| Crystal | Symmetry | Method | Remark | Result | lab value |
|---|---|---|---|---|---|
| MgBe2Te3 | Cc | HSE | - | computed least direct gap 3.10 eV | - |
| CaTe (calcium telluride) | P63/mmc | HSE | - | computed least direct gap 2.84 eV; computed band gap with spin-orbit coupling 2.12 eV; computed least direct gap with spin-orbit coupling 2.53 eV | CaTe (Fm-3m): optical gap 4.1 eV |
| Li2ScGaBr6 | R3 | r²SCAN+rVV10 | - | computed least direct gap 2.53 eV | - |
| CrPTe | P213 | HSE | - | computed least direct gap 1.68 eV; computed band gap with spin-orbit coupling 1.24 eV | - |
| RbAgTiCl6 | P312 | HSE | - | computed least direct gap 2.53 eV; computed band gap with spin-orbit coupling 2.46 eV | - |
| K3AgCu2F9 | P-3m1 | HSE | - | computed least direct gap 0.69 eV | - |
| A-neodymium(III) oxide | - | HSE | 4f levels left out | computed least direct gap 5.67 eV | Nd2O3 (C-form, Ia-3): optical gap 4.0 eV (film, 298 K, UV absorption edge) |
| CaCrNpO6 | C2/c | HSE | - | computed least direct gap 2.55 eV | - |